At the AM05 level, CsAgHgSe2 [I-4m2, tetragonal] shows a volume per atom of 28.3 A^3/atom.
According to GGA-PBEsol, MgZn2SSe2 [Cm, monoclinic] has a volume per atom of 22.4 A^3/atom.
At the LDA level, rocksalt TiC (under uniaxial strain of -0.75% in the [001] direction) shows a volume per atom of 9.6 A^3/atom. When unstrained TiC (Fm-3m) is measured, the volume is 10.13 Å³/atom (diffraction).
According to r²SCAN, Rb3KPt3Si12P8 [Pm-3n, cubic] has a volume per atom of 19.8 A^3/atom.
According to r²SCAN+rVV10, anhydrous copper nitroprusside (FeCuC5N6O) (-2.4% (001) biaxial strain) has a volume per atom of 18.5 A^3/atom.
At the HISS level, HfTaGe4 [C2/m, monoclinic] shows a volume per atom of 16.8 A^3/atom.
According to r²SCAN, rock-salt HfN [Fm-3m] has a volume per atom of 11.6 A^3/atom. In the lab, it shows a volume of 11.53 Å³/atom (diffraction).
According to r²SCAN, OsO(PO4) [C2/c, monoclinic] has a volume per atom of 12.3 A^3/atom.
According to r²SCAN, Sn2Ge5Si [P1, triclinic] has a volume per atom of 25.4 A^3/atom.
At the HSEsol level, cubic double perovskite Ba2ZnUO6 shows a volume per atom of 14.3 A^3/atom.
According to r²SCAN+U, LiU2O6 [Pnn2, orthorhombic] has a volume per atom of 14.3 A^3/atom.
At the LDA level, C18H4F4N4Te4 [P-1, triclinic] (remark: doubtful: it relaxed to a cell whose proportions differ from the given one's by over 8%) shows a volume per atom of 12.9 A^3/atom.
According to r²SCAN-L, PbTiO3 [P21/m, monoclinic] (-1.5% (100) biaxial strain) has a volume per atom of 15.1 A^3/atom. Experiment gives unstrained PbTiO3 (P4mm) a volume of 12.63 Å³/atom (diffraction).
According to r²SCAN+rVV10, AgSbS [Pnma, orthorhombic] has a volume per atom of 26.6 A^3/atom.
At the r²SCAN+rVV10 level, Zn2AsI [I-42d, tetragonal] shows a volume per atom of 26.8 A^3/atom.
At the GFN1-xTB (tight binding) level, 4H-Ag [P63/mmc] (-2% biaxial strain in the (0001) plane) shows a volume per atom of 18.6 A^3/atom. As measured, unstrained Ag (P63/mmc) has a volume of 18.04 Å³/atom (diffraction).